DFT results

Nb$_{22}$Cd$_{5}$C$_{22}$ (I4/mmm) by DFT-r2SCAN => atomic volume 12.4 Å³ per atom
rocksalt KF by DFT-PBE => atomic volume 19.9 Å³ per atom [measured: volume 19.11 Å³/atom (diffraction)]
Fe$_{2}$O$_{3}$ (P3m1) by r2SCAN+U => atomic volume 11.1 Å³ per atom [measured: Fe2O3 (R-3c): volume 10.04 Å³/atom (diffraction)]
TiN, -0.5% biaxial strain in the (110) plane by MEAM (force field) => atomic volume 9.5 Å³ per atom [measured: unstrained TiN (Fm-3m): volume 9.49 Å³/atom (diffraction)]
L10 PdZn (P4/mmm) by DFT-PBEsol => atomic volume 13.7 Å³ per atom [measured: volume 14.06 Å³/atom (diffraction)]
ScMgHg$_{2}$ (Fm-3m) by DFT-r2SCAN => atomic volume 20.5 Å³ per atom
ordered In$_{0.5}$Sc$_{0.5}$N (P3m1) by DFT-PBEsol => atomic volume 14.8 Å³ per atom
Ag$_{3}$Sn (Pm-3m) by DFT-PBEsol => atomic volume 18.2 Å³ per atom [measured: Ag3Sn (Pmmn): volume 18.49 Å³/atom (diffraction)]
Y$_{2}$Ni$_{2}$O$_{7}$ (Fd-3m) by DFT-PBEsol => atomic volume 10.6 Å³ per atom
L12 PdCu3 (Pm-3m) by PET-OMAD-S (machine-learned potential) => atomic volume 12.2 Å³ per atom [measured: volume 12.56 Å³/atom (diffraction)]
KTlBi$_{2}$S$_{4}$ (P2/m) by DFT-r2SCAN => atomic volume 27.3 Å³ per atom
AlB2-type LuB2 (P6/mmm) by PBE+SOC => atomic volume 11.2 Å³ per atom [measured: volume 11.26 Å³/atom (diffraction)]
ZnSn$_{2}$Cl$_{6}$ (R3) by r2SCAN+rVV10 => atomic volume 26.2 Å³ per atom
TlNi2Se2 (I4/mmm) by r2SCAN+rVV10 => atomic volume 19.7 Å³ per atom [measured: volume 20.04 Å³/atom (diffraction)]
YAgO$_{2}$ (P6$_{3}$/mmc) by DFT (LDA) => atomic volume 15.7 Å³ per atom
SrHg3Ge (P4/mmm) by DFT-r2SCAN => atomic volume 25.8 Å³ per atom
O3N2H6S4 (P1) by r2SCAN+D4 => atomic volume 13.8 Å³ per atom
wurtzite CdS by DFT-PBEsol => atomic volume 24.8 Å³ per atom [measured: volume 25.12 Å³/atom (diffraction)]
Pd$_{6}$GeSi$_{2}$ (P-62m) by DFT-PBE => atomic volume 14.8 Å³ per atom
CoBe (Pm-3m) by DFT-r2SCAN => atomic volume 8.5 Å³ per atom [measured: volume 8.85 Å³/atom (diffraction)]
B1 PbSe, at 2 GPa by PET-OMAD-S (machine-learned potential) => atomic volume 27.4 Å³ per atom [measured: PbSe (Fm-3m) at ambient pressure: volume 28.45 Å³/atom (120 K, diffraction)]
hcp Zn (P6$_{3}$/mmc) by DFT-PBEsol => atomic volume 14.4 Å³ per atom [measured: volume 15.21 Å³/atom (diffraction)]
LiNiRuGe (P42/mmc) by DFT-r2SCAN => atomic volume 11.9 Å³ per atom
rock-salt ZrC (Fm-3m) by PET-MAD-S 1.6 (machine-learned potential) => atomic volume 13.2 Å³ per atom [measured: volume 12.98 Å³/atom (298 K, diffraction)]